Computed values

Sc4ZrP5 in P63/mmc
functional: r²SCAN
energy of formation: -1.65 eV/atom

rubidium iron molybdate in P-3m1
functional: HSE06+D3
remark: D3 may have made this false
lattice constant a: 5.665 Å
lattice constant c: 7.354 Å
experimental value: a = 5.69, c = 7.48 Å

ordered Zr0.75Ti0.25Fe2 in R3m
functional: r²SCAN
log moment slope with log volume: 1.09
hydrostatic bulk modulus: 139 GPa

RbCeCdSe3 in Cmcm
functional: r2SCAN+rVV10
band centre from the valence band top (filled shells, Cd 4d): -9.29 eV
electrons per atom (filled shells, Se 4p): 4.9
band centre from the valence band top (filled shells, Se 4p): -2.74 eV